First-principles data

| Crystal | Space group | Theory | Calculated lowest direct bandgap including spin-orbit interaction [eV] | measured |
|---|---|---|---|---|
| triclinic KSn(SO4)F | P-1, #2 | r²SCAN | 4.32 | - |
| Ba4Nb2WO12 | R3m | r²SCAN | 3.17 | - |
| orthorhombic CaBi2S4 | Pnma, #62 | r2SCAN+rVV10 | 1.18 | - |
| monoclinic CuSnSbSe3 | P2_1/m, #11 | r2SCAN+rVV10 | 0.62 | - |
| rhombohedral Pb2ScPaS6 | R3, #146 | r2SCAN+rVV10 | 1.58 | - |
| orthorhombic RbCeAuS3 | Cmcm, #63 | r2SCAN+rVV10 | 0.84 | - |
| monoclinic C9H6O3OsTe | P2_1/c, #14 | r2SCAN+rVV10 | 2.92 | - |
| Bi3TiSbO9 | P21 | r²SCAN | 3.19 | - |
| rhombohedral K3Na3GeI8 | R-3m, #166 | r2SCAN+rVV10 | 3.22 | - |
| rhombohedral BaPbF6 (barium hexafluoroplumbate(IV)) | R-3m, #166 | r²SCAN | 3.89 | - |
| orthorhombic Rb2PtSe2 | Immm, #71 | r2SCAN+rVV10 | 1.76 | - |
| trirutile magnesium antimonate | - | r²SCAN | 2.12 | band gap = 4.05 eV (powder, UV-vis diffuse reflectance) |
| monoclinic MgHgI3 | C2/m, #12 | r2SCAN+rVV10 | 1.80 | - |